compound & symmetry & system & theory & remark & result & observed \\
\hline
Y$_3$O$_4$Br & Cmcm & - & HSE06 & - & calculated energy gap 5.44 eV & - \\
La5Ag4Zn & P4/mmm & - & r2SCAN & - & E$_f$ -0.28 eV atom⁻¹ & - \\
BaTa$_2$O$_6$ & P-31m & K$_{\mathrm{Ba}}$ defect & r2SCAN with HSE06 band edges & - & unpaired electron count at charge +1 0.00; unpaired electron count at charge 0 1; unpaired electron count at charge -1 0.00 & - \\
Si$_2$ON$_2$ & Cmc2$_1$ & H$_{\mathrm{O}}$ defect & DD-RSH-CAM & further charges may be stable & zero-phonon line for hole capture in charge state 0 4.85 eV; d$_{FC}$ (hole capture, initial charge state 0) 0.93 eV; average phonon energy for hole capture in charge state 0 96 meV; lower-bound Huang-Rhys factor for capture of a hole by the defect with charge 0 9.6; classical activation energy for non-radiative capture of a hole by the defect with charge 0 4.15 eV; photoluminescence peak energy for radiative recombination of a valence-band hole with the defect in charge state 0 3.92 eV & - \\
anhydrite (CaSO4) & Cmcm & Na on Ca's site & r2SCAN with HSE06 band edges & further charges may be stable & acceptor ionization energy (0/-1) 1.71 eV; E$_c$ − ε(0/-1) 6.38 eV & - \\
La$_5$Pt$_2$O$_{12}$ & C2/m & - & r2SCAN & - & La RMS displacement per axis at 298 K 0.070 angstrom; Pt RMS displacement per axis at 298 K 0.058 angstrom; O RMS displacement per axis at 298 K 0.083 angstrom & - \\
RbCs$_2$P & Fm-3m & - & HSE06 & - & calculated E$_g$ (direct) 1.725 eV & - \\
NH4VBr3 & P63 & - & r2SCAN+U+rVV10 & - & distance to the convex hull 3 meV atom⁻¹; density ρ 3.44 g/cc & - \\
CH$_7$N$_7$O$_4$ & Pc & +1.5% biaxial strain in the (001) plane & r2SCAN+D4 & - & atomic volume 9.1 Å³ per atom & unstrained CH7N7O4 (Pc): volume 9.59 Å³/atom (293 K, diffraction) \\
cubic Rb$_2$O (111) covered by fluorite-type PtIn$_2$ (111) & - & - & r2SCAN+rVV10 & this method failed a lab check: work of separation & work of separation W$_{sep}$ 1.02 J/m² & - \\
1T-HfS2 & P-3m1 & at 300 K & r2SCAN+rVV10 & - & κ$_L$ along a 19 W/(m K); κ$_{lat}$ (b axis) 19 W/(m K); phonon thermal conductivity parallel to c 3.0 W/(m K) & - \\
Ba5Nd8Mn4O21 & I4/m & - & r2SCAN+U & 4f levels left out & calculated energy gap 2.17 eV & - \\
Nb$_2$Pd$_9$Ga & P4/mmm & - & r2SCAN & - & interband ε$_2$ at 3 eV 25; interband ε$_2$ at 5 eV 6.9 & - \\
RbOsOCl$_4$ & C2/m & - & HSE06 & - & calculated smallest direct band-gap energy E$_g$,dir 1.50 eV & - \\
Sn2Sb2Te5 & P-3m1 & - & HSE06 & - & calculated monolayer bandgap E$_g$ 0.22 eV & - \\
Na$_8$Cu$_5$O$_{10}$ & Cm & - & r2SCAN & - & Cu 3d orbital occupancy per atom 9.1; centre of gravity of the occupied Cu 3d states with respect to the top of the valence band -3.24 eV; O 2p orbital occupancy per atom 5.2; centre of gravity of the occupied O 2p states with respect to the top of the valence band -3.30 eV & - \\
Ti$_2$InN MAX phase & - & - & SG4 & - & softest optical mode frequency at q = 0 (negative if unstable) 67.53 1/cm & - \\
In$_3$AlAs$_3$Sb & Pm & - & PET-MAD-S 1.6 (machine-learned potential) & - & K$_0$ 54 GPa & - \\
Mg$_6$Cd$_2$Ga & P-62m & - & r2SCAN & - & unscreened Drude plasma energy 5.48 eV; smallest principal value of unscreened ħω_p 4.99 eV; lowest bulk plasmon energy 10.82 eV; plasmonic quality factor −ε$_1$/ε$_2$ at 633 nm 1.2; absorptance averaged over the solar spectrum in the opaque limit 20 %; visible light transmission (VLT) through a 10 nm film 14 % & - \\
Pd$_6$Sn$_2$Sb & P-62m & - & r2SCAN & - & absorption cross section per unit volume of a small sphere in water from 400 to 700 nm 21 μm²/μm³; absorption cross section per unit volume of a small sphere in water from 700 to 1350 nm 5.2 μm²/μm³ & - \\
NiRh2Sn6 & P21/c & - & r2SCAN & - & Ni 3d orbital occupancy per atom 8.9; Ni 3d-band center vs. E$_F$ (occupied states) -2.12 eV; Rh 4d orbital occupancy per atom 8.5; Rh 4d-band center vs. E$_F$ (occupied states) -2.58 eV; Sn 5s orbital occupancy per atom 1.5; Sn 5s-band center vs. E$_F$ (occupied states) -7.31 eV & - \\
Ni3Sn-type LaAl3 & P63/mmc & - & r2SCAN & - & temperature coefficient of resistivity at room temperature 0.39 % per K; 77 K resistivity 2.9 micro-ohm cm; 8 nm wire resistivity at room temperature along the best of three axes 20 micro-ohm cm; current-weighted MFP at room temperature 11 nm; transport relaxation time τ$_{tr}$ (Drude model, 300 K) 16 fs; Wiedemann–Franz electronic thermal conductivity at room temperature 29 W/(m K) & - \\
Sc$_4$AsP$_2$S & Cmmm & - & PET-OMAD-S (machine-learned potential) & - & alloy formation enthalpy from the Cmmm parent compounds Sc$_4$As$_3$S and Sc$_4$P$_3$S 5.311 meV atom⁻¹ & - \\
cubic HfW$_2$O$_8$ & - & - & r2SCAN & - & maximum effective transverse piezoelectric coefficient e$_{31}$,f 0.24 C/m²; largest energy harvesting figure of merit e$_{31}$,f²/ε 0.6 GPa & - \\
monoclinic Na3La2UTe6 & C2/m, No. 12 & - & r2SCAN+rVV10 shifted to the HSE06 gap & - & refractive index in the long-wavelength limit 2.58; high-frequency relative permittivity 6.67; index of refraction n for 589 nm light 2.59; zero-frequency electronic birefringence Δn(0) 0.248; birefringence at 589 nm 0.148; threshold energy for direct absorption of 1 per micrometer 1.41 eV & - \\
Na$_4$Ga$_3$Ge$_3$O$_{12}$Br & P-43n & at 300 K & r2SCAN & - & κ$_{lat}$ 3.2 W/(m K); κ$_{lat}$ without phonon-isotope scattering 3.3 W/(m K); lattice thermal conductivity at a grain size of 100 nm 2.0 W/(m K); lattice thermal diffusivity 1.7 mm²/s; C$_V$ 1.89 MJ/(m³ K); heat-capacity-weighted anharmonic linewidth-to-frequency ratio in percent 2.4 & - \\
Na2CdSTe & P3m1 & - & HSE06 & - & calculated E$_g$ (direct) 2.266 eV & - \\
Ti$_{12}$PtSn$_3$ & Pmmm & - & r2SCAN & - & smallest titanium–titanium separation d$_{min}$ 2.43 angstrom; distance between the nearest titanium and platinum atoms 2.78 angstrom; distance between the nearest titanium and tin atoms 2.89 angstrom & - \\
HfRu2Sb2 & I4/mmm & - & PBEsol & - & atomic volume 19.4 Å³ per atom & - \\
MgTi$_2$O$_2$(PO$_4$)$_2$ & P2$_1$/c & v$_{\mathrm{Mg}}$ defect & r2SCAN with HSE06 band edges & - & PL FWHM (300 K, electron capture, initial charge -1) 0.82 eV & - \\
LaPuCl$_6$ & P-6 & - & r2SCAN+rVV10 & - & m*$_h$,∥c 15 m₀ & - \\
Zr$_2$Ti$_2$In & I4/mmm & - & r2SCAN & - & elastic tensor component C$_{11}$ 177 GPa; elastic tensor component C$_{12}$ 61.4 GPa; elastic tensor component C$_{13}$ 67.3 GPa; elastic tensor component C$_{33}$ 167 GPa; elastic tensor component C$_{44}$ 56.0 GPa; elastic tensor component C$_{66}$ 19.7 GPa & - \\